Compound, Symmetry, System, Method, Remark, Result, lab value
HfRu(110)/MgMoN2(0001) stack, -, -, r2SCAN+rVV10 with HSE06 band edges, this method failed a lab check: a barrier's change between two metals on one substrate, φBn 1.55 eV; φBp -0.27 eV, -
PuFe2Cl8, C2/m, -, r2SCAN+U+rVV10, -, electron band mass 10.00 mₑ, -
C10H16O5, P21, -, r2SCAN+rVV10, -, heat of formation -0.40 eV per atom, -
Ge2SiO6, Ibam, -, r2SCAN meta-GGA, -, cell volume per atom 15.0 Å^3/atom, -
Pd3P2S8, P-3m1, -, r2SCAN+rVV10, -, shortest P–S bond length 1.91 Å; shortest Pd–S bond length 2.35 Å, -
LaRhS3, Pnma, "(001) surface, ending in S over La, from the bulk band edges", r2SCAN meta-GGA, -, surface electron affinity 3.98 eV, -
TlLiRbSe2, C2/m, -, r2SCAN+rVV10, -, spectral position of the reflectivity minimum 550 nm; R at the reflectance dip 15 %, -
GaBiCs2Br6, I4/m, -, r2SCAN+rVV10, -, electron effective mass for density of states calculations 0.42 mₑ; effective density of states in the conduction band at 300 K 6.9e+18 per cm³; gap to the next-higher conduction band 0.02 eV; hole effective mass mh* 0.099 mₑ; hole density-of-states effective mass 0.091 mₑ; VB effective density of states at 300 K 6.9e+17 per cm³, -
ferrite (Fe), -, "substitutional Pd atom, substitution level 1/32", TASK, -, DOS within ~0.4 eV of EF 0.691 states/eV per atom; spin polarization near the Fermi level -66.82 %; net spin magnetization integrated over the cell 87.12 μ_B; maximum site-projected spin moment 2.911 μ_B, -
ZnTe, P6422, "+2.4% biaxial strain in (11-20), no Poisson relaxation", DFT (PBEsol), -, min. optical phonon freq. at Γ (imag. as negative) 51.12 cm-1, -
C4H10N2O4, Pccn, -2% (010) biaxial strain, rVV10, -, strain energy 0.670 meV atom⁻¹; half-trace of the in-plane stress tensor (compression negative) -0.654 GPa, -
Fdd2 PtF4(110) on Fd-3m Si(111), -, -, r2SCAN+rVV10, -, interfacial work of separation 3.49 J/m^2; minimum atom–atom distance between film and substrate 1.59 Å; interfacial dipole 3.41 eV, -
vertical GaSe/Mo0.25W0.75S2 heterostructure of monolayers, -, -, r2SCAN+rVV10 with HSE06 band edges, -, barrier height for electrons going from Mo0.25W0.75S2 to GaSe 0.565 eV, -
zinc-blende GaP, F-43m, -, HSE06+D3, -, calculated band gap Eg 2.22 eV, "band gap 2.26 eV (cubic, 300 K)"
CdI2-type GeI2, -, "+1.5% biaxial strain in (0001), no Poisson relaxation", HSE06 hybrid DFT, -, calculated lowest direct bandgap 2.646 eV, unstrained GeI2 (P-3m1): band gap 2.59 eV (optical measurement)
AlTaTi2, Cmcm, -, r2SCAN meta-GGA, -, electronic DOS at the Fermi energy 0.63 per eV per atom, -